With RPBE, we obtain for CdAs2 (cadmium diarsenide) (space group I4122, no. 98) (under biaxial strain of -0.8% in the (001) plane) a strain energy per atom of 0.978 meV per atom and an average in-plane stress (tensile positive) of -0.398 GPa.
In experiments on PtS (P42/mmc) at ambient pressure, the band gap is 0.64 eV (thermal gap). With GW (G0W0 from PBE), we obtain for tetragonal platinum(II) sulfide (pressure: 5 GPa) a calculated bandgap of 0.92 eV.
Calculations on SiAsH (space group P3m1) with r²SCAN yield a mass per unit volume of 2.80 g cm⁻³, an energy above the convex hull of competing phases of 36 meV per atom and a cohesive energy of the solid of 3.34 eV atom⁻¹.
With r²SCAN, we obtain for LiBiF6 (lithium hexafluorobismuthate) (space group R-3, no. 148) an optical dielectric constant of 2.33, a min ω_opt(Γ) of 113 cm⁻¹ and a highest zone-centre vibrational frequency including the LO shift of 598 cm⁻¹.
Calculations on magnesium zinc telluride (MgZnTe2) (space group R3m, no. 160) with PBE0@PBE yield a calculated minimum direct band gap of 2.898 eV.
Calculations on a neutral H interstitial in trigonal Se (space group P3221) (27-atom cell, from the pure elements) with WC (remark: doubtful: it includes the strain energy of another functional's geometry) yield a formation energy E_f of 0.67 eV.
With r²SCAN+U, we obtain for lithium titanium vanadium oxide (Li2TiVO5) (space group P4/nmm, no. 129) (remark: the magnetic order is undecided) a magnetic moment of 0.00 μB/atom.
Calculations on spinel cobalt rhodite with PBEsol+DMFT at 600 K, paramagnetic yield a largest instantaneous local magnetic moment along one axis from DMFT of 2.89 Bohr magnetons, a largest long-lived local moment along one axis in paramagnetic DMFT of 2.9 Bohr magnetons and a PM-phase electronic gap within DMFT of 2.0 eV.
Calculations on the (Mg, As) pair in the Al8Ga28N36 host with VASP (PBE+U) yield a defect level position above Ev of 1.066 eV, a temperature of the DLTS peak maximum of 538 K, a photoluminescence (PL) transition energy of 2.30 eV and a rate coefficient for radiative electron capture of 0.583 10⁻¹³ cm³/s.
Experiment gives BaCr2O4 (orthorhombic) a density of 4.9 g/cm³. With r²SCAN, we obtain for barium chromium oxide (BaCr2O4) (space group P21/m, no. 11) a mass per unit volume of 5.40 g cm⁻³, an energy above the convex hull of competing phases of -61 meV per atom and a cohesive energy of the solid of 5.54 eV atom⁻¹.
With r²SCAN+U, we obtain for barium manganese oxide (Ba3Mn2O5) (space group I213, no. 199) a mass per unit volume of 4.79 g cm⁻³.
Measurements on CdIn2Se4 (P-42m) find a band gap of 1.55 eV (photocurrent spectral response in a photoelectrochemical cell). With HSE06@PBE, we obtain for CdIn2Se4 (cadmium indium selenide) (space group I-42m, no. 121) a calculated bandgap of 1.49 eV.
Calculations on lithium magnesium germanide (Li2MgGe) (space group R-3m, no. 166) with r²SCAN yield a mass per unit volume of 2.75 g cm⁻³, a cohesive energy of the solid of 2.52 eV atom⁻¹ and a DOS(EF) of 0.13 per eV per atom.
Calculations on Li2CeBr2Cl4 (space group C2/m) with DD-r²SCANH with spin-orbit coupling yield an excess of the smallest direct bandgap over the fundamental bandgap at the DD-r2SCANH level of 0.05 eV.
Experimentally, ZnSe (cubic, F-43m) at ambient pressure has a band gap of 2.67 eV (300 K). Calculations on ZnSe (zinc selenide) (pressure: 0.5 GPa) with PBEsol yield a calculated bandgap of 1.27 eV.
Calculations on nickel platinum germanide (Ni2PtGe) (space group I4/mcm, no. 140) with r²SCAN yield a mass per unit volume of 12.73 g cm⁻³, an energy above the convex hull of competing phases of 9 meV per atom, a cohesive energy of the solid of 5.00 eV atom⁻¹ and a DOS(EF) of 0.36 per eV per atom.
Calculations on HfAl2O4Cl2 (space group I4/mmm, no. 139) with HSE06 yield a calculated bandgap of 3.26 eV.
Calculations on a neutral N vacancy in Hf4C3N (space group R-3m) (32-atom cell, from the pure elements) with revPBE+D3(BJ) yield a formation energy E_f of 3.58 eV.
With r²SCAN, we obtain for ThNiAl intermetallic (space group P-62m, no. 189) a mass per unit volume of 9.10 g cm⁻³, an energy above the convex hull of competing phases of -55 meV per atom, a cohesive energy of the solid of 5.33 eV atom⁻¹ and a DOS(EF) of 0.37 per eV per atom.
With r²SCAN+rVV10, we obtain for SrAl2O7B2 (space group R-3c, no. 167) a magnetic moment of 0.00 μB/atom.
In the lab, LiO3Br (phase not stated) shows a formation enthalpy of -356.4 kJ/mol (single crystal, 298 K). With r²SCAN, we obtain for LiO3Br (space group R3m, no. 160) a ΔEf of -0.62 eV atom⁻¹.
Calculations on Al2CS (space group R3m, no. 160) with PBEsol yield an ε(0) of 11.4.
With r²SCAN+U, we obtain for CrGeO4 (space group Cm) a V/N of 9.4 Å³/atom.
Calculations on a 2D sheet of ScSbSe2Te (space group R3m, no. 160) (number of layers: 3) with LDA yield an energy of cleavage of 0.43 J m⁻².